Computed values

ordered Ta0.75Nb0.25C (space group Pm-3m) was studied in r2SCAN meta-GGA, where its lowest zone-centre optic mode frequency (negative when imaginary) equals 149.9 cm⁻¹.

Within r2SCAN+rVV10, YBaTe2 (space group R-3m) is found to have a photon-energy span of the optically clear window above the lowest-lying plasmon mode of 0.00 eV, a spectral bandwidth of optical hyperbolicity of 0.00 eV, a CIE 1976 a,b chroma of 21, a lightness index L* of 40, an a* (CIE 1976 L*a*b*) of 0.00 and a colour coordinate b* of -21.

Experimentally, AgIn5Te8 (P-42m) has a band gap of 1.11 eV (optical). AgIn5Te8 (space group P-42m) was studied in HSE06 hybrid DFT, where its calculated band gap equals 1.10 eV.

Within DFT (PBEsol), VCu3Se4 (space group P-43m) is found to have a hole effective mass (harmonic mean over directions) of 0.556 m_0.

ZnLu2O2I4 (space group P-4m2) was studied in HSE06 hybrid DFT, where its calculated smallest direct band-gap energy Eg,dir equals 3.94 eV.

Within r2SCAN meta-GGA, CsK2CuO2 (space group I4/mmm) is found to have a volumetric mass density of 3.79 g/cm³ and an energy above the convex hull of competing phases of -1 meV/atom.

In experiments on ZnS (β, F-43m) at ambient pressure, the band gap is 3.6 eV (0 K). Within GW (G0W0@PBE), sphalerite (ZnS) (pressurized to 5 GPa) is found to have a calculated direct band gap of 3.655 eV.

Experimentally, unstrained LaH2 (Fm-3m) has a volume of 15.17 Å³/atom (diffraction). fluorite-type LaH2 (under biaxial strain of +3% in the (001) plane) was studied in r2SCAN meta-GGA, where its average volume per atom equals 15.6 Å^3/atom.

Cu3Au-type Pt3Mg was studied in DFT (PBE), where its volumetric mass density equals 16.28 g/cm³, its energy above the convex hull of competing phases equals -58 meV/atom, its cohesive energy per atom equals 5.11 eV per atom and its Fermi-level density of states equals 1.03 per eV per atom.

Within EAM (force field), hexagonal close-packed Zr (pressurized to 1.5 GPa) is found to have a lowest zone-centre optic mode frequency (negative when imaginary) of 83.82 cm⁻¹.

Within DFT (PBEsol), AgPt (space group R-3m) (lattice parameters set to PtCu values) is found to have a ρ(300 K) of 2.0 uOhm cm.

Sn4Sm3Li4 (space group Immm) was studied in r2SCAN meta-GGA, where its ΔHf equals -0.73 eV per atom.

BiMgSe2I (space group C2/m) was studied in r2SCAN+rVV10, where its max. Brillouin FOM (n⁷p²/ρv) equals 2137 10⁻⁹ m² s/kg, its pressure coefficient of the mean refractive index equals 40.18 10⁻³ per GPa, its max. stress optical coefficient (SOC) equals 37 per TPa and its largest longitudinal-mode acousto-optic figure of merit equals 124.4 10⁻¹⁵ s³/kg.

CsIO2F2 (space group Pca2_1) was studied in r2SCAN, of the electrons alone, at long wavelengths, where its birefringence Δn equals 0.045 and its refractive index (RI) equals 1.650.

Within r2SCAN meta-GGA, CoThC2 (space group Amm2) is found to have an average volume per atom of 13.1 Å^3/atom.

Within DFT (PBE), Al2PSb (space group P3m1) (at 0.5 GPa) (remark: doubtful: the gap is so narrow that the bands may be inverted) is found to have an electron effective mass m* of 0.17 m_0.